Calculations on O3-NaRhO2 (space group R-3m) with DFT (r2SCAN) yield a vibrational entropy (50 K) of 2.4 J/(mol K), a vibrational entropy (100 K) of 12.8 J/(mol K), a vibrational entropy (200 K) of 42.4 J/(mol K), a vibrational entropy (298 K) of 70.0 J/(mol K), a vibrational entropy (600 K) of 130.8 J/(mol K) and a vibrational entropy (1000 K) of 179.6 J/(mol K). With DFT (r2SCAN), we obtain for CsCl-type HfPt an energy above hull of 212 meV/atom, a cohesive energy of 7.03 eV/atom, a states at Fermi level of 0.71 per eV per atom, an unenhanced Sommerfeld coefficient of 3.34 mJ/(mol K²), a density of 17.03 g/cm³ and a formation energy with spin-orbit coupling of -0.998 eV/atom. When HfPt (Cmcm) is measured, the formation enthalpy is -226 kJ/mol, or -1.171 eV/atom (experimental value quoted from Gachon et al.). With DFT (r2SCAN), we obtain for orthorhombic Ag2 Mg3 Zn9 (space group Immm) an energy above hull of 92 meV/atom, a cohesive energy of 1.76 eV/atom, a states at Fermi level of 0.29 per eV per atom, an unenhanced Sommerfeld coefficient of 9.7 mJ/(mol K²) and a density of 6.20 g/cm³. Calculations on LaRhGe (space group P21/c) with DFT (r2SCAN) yield an energy above hull of 116 meV/atom, a cohesive energy of 5.29 eV/atom, a states at Fermi level of 0.73 per eV per atom, an unenhanced Sommerfeld coefficient of 5.16 mJ/(mol K²) and a density of 7.90 g/cm³. With DFT (r2SCAN), we obtain for tetragonal Au8 Mn4 Pd3 (space group P4/mmm) an energy above hull of 52 meV/atom, a cohesive energy of 3.79 eV/atom, a states at Fermi level of 0.31 per eV per atom, an unenhanced Sommerfeld coefficient of 11.1 mJ/(mol K²), a density of 13.83 g/cm³ and a formation energy with spin-orbit coupling of -0.298 eV/atom. Calculations on Mg2Zr2Mn (space group I4/mmm) (-2% uniaxial strain along [110]) with PBEsol+DMFT yield an electronic heat capacity coefficient γ of 9.785 mJ/(mol K²). Calculations on monoclinic Mo3 Ta4 Ti4 (space group C2/m) with DFT (r2SCAN) yield an energy above hull of 56 meV/atom, a cohesive energy of 6.19 eV/atom, a states at Fermi level of 0.97 per eV per atom, an unenhanced Sommerfeld coefficient of 25.3 mJ/(mol K²), a density of 10.75 g/cm³ and a formation energy with spin-orbit coupling of -0.064 eV/atom. With PBEsol+DMFT, we obtain for hexagonal Ir1 Ru2 (space group P$\bar{6}$m2) an electronic heat capacity coefficient γ of 6.501 mJ/(mol K²). With DFT (r2SCAN), we obtain for tetragonal Cu4 Ni4 Zn1 (space group I4/mmm) an energy above hull of 39 meV/atom, a cohesive energy of 3.98 eV/atom, a states at Fermi level of 0.55 per eV per atom, an unenhanced Sommerfeld coefficient of 11.61 mJ/(mol K²) and a density of 9.23 g/cm³. Calculations on monoclinic Ge1 Ni2 S3 (space group Cc) with DFT (r2SCAN) yield an energy above hull of 106 meV/atom, a cohesive energy of 4.02 eV/atom, a states at Fermi level of 0.62 per eV per atom, an unenhanced Sommerfeld coefficient of 8.70 mJ/(mol K²) and a density of 4.64 g/cm³. With PBEsol+DMFT, we obtain for tetragonal Mg2 Ti1 Zn1 (space group P4/mmm) an electronic heat capacity coefficient γ of 14.860 mJ/(mol K²). With harmonic phonons (r²SCAN+U, with PBEsol+U's Born charges), we obtain for cubic Mg1 Mo2 O4 (space group Fd$\bar{3}$m) a ratio of the lowest phonon gap's upper edge to its lower (1 if there is no gap) by r2SCAN+U of 1.06, a zero-point energy by r2SCAN+U of 68.8 meV per atom, a vibrational entropy at 298 K by r2SCAN+U of 121.1 J/(mol K) and a harmonic heat capacity at 298 K by r2SCAN+U of 131.6 J/(mol K).